With r2SCAN+rVV10 shifted to the HSE06 gap, we obtain for AsBiN (space group C2/m, No. 12) (remark: The value of refractive_index_at_long_wavelengths lies beyond what a crystal can have, so it's doubtful; The value of electronic_permittivity lies beyond what a crystal can have, so it's doubtful) an electronic permittivity of 101, a birefringence at long wavelengths of 9.271, a birefringence at 589 nm of 1.391, an onset of direct absorption at 1 per μm of 0.36 eV and a theoretical onset above band gap of 0.04 eV. With r2SCAN + SOC, we obtain for Ag6F8Sr (space group R-3, No. 148) (remark: The undoped crystal's own electrons and holes change the coefficient by 10 μV/K or more up to 10¹⁸ per cm³ at 600 K and up to 10¹⁹ at 900 K, and the second set's often at heavier doping and lower temperature too. Those values, of which some even have their sign reversed, hang on the gap, and on giving electrons and holes the same relaxation time. r2SCAN usually makes a gap too narrow. HSE06 gives these bands a gap of 2.39 eV; The holes are so heavy that they may hop rather than move in bands, which the calculation assumes) a undoped conductivity over relaxation time (900 K) of 0.021 ×10¹⁸ per Ω m s. With r2SCAN with HSE06 band edges, we obtain for interstitial H in MgGeO3 (space group Pbca) a transition level above valence band (+1/-1) of 4.22 eV and a transition level below conduction band (+1/-1) of 0.77 eV. With r²SCAN, we obtain for CaGeS2 (space group Pmc2_1, No. 26) (at T = 600 K) a frequency below which heat is carried (50%) of 68 cm-1 and a frequency below which heat is carried (90%) of 210 cm-1. With r2SCAN, with independent particles, we obtain for Re2N (space group P63/mmc) (gap: HSE06, wavelength: 365, period: 100, width: 30, height: 110) a film's refractive index n at 365 nm of 3.91 and a film's extinction coefficient k at 365 nm of 2.45. Calculations on HLi2N (space group Pnma, No. 62) with r²SCAN yield an electron density of states mass of 0.57 m_e, an effective density of conduction states at 300 K of 1.1e+19 per cm³, a distance to the next conduction band of 1.58 eV, a hole mass of 1.7 m_e, a hole density of states mass of 4.0 m_e and an effective density of valence states at 300 K of 2e+20 per cm³. With HSE, we obtain for Sr6YGa(BO3)6 (space group R-3) a magnetic moment of 0.00 μB per atom. Calculations on the SiTa2 (103) surface (space group I4/mcm, No. 140) with r²SCAN yield a surface energy of 2.88 J/m². Calculations on InO12P3Zr2 (space group R-3c, No. 167) with r²SCAN yield a distance to the next valence band of 0.00 eV. With r2SCAN+U, we obtain for O10PuTa3 (space group Fddd, No. 70) an energy above hull of 0.0 meV/atom and a density of 8.25 g/cm³. With revPBE+D3, we obtain for 1T-CrTe2 (space group P-3m1) (remark: D3 may have made this false) a lattice constant a of 3.708 Å and a lattice constant c of 5.837 Å. In the lab, it shows a = 3.782, c = 6.02 Å (single crystal, 120 K, single-crystal X-ray diffraction). Calculations on substitutional Sn on the Si site (SnSi) in CuSc3Si2Zn3 (space group P31m, No. 157) (1 out of 6) with HSE yield a substitution energy of 0.75 eV.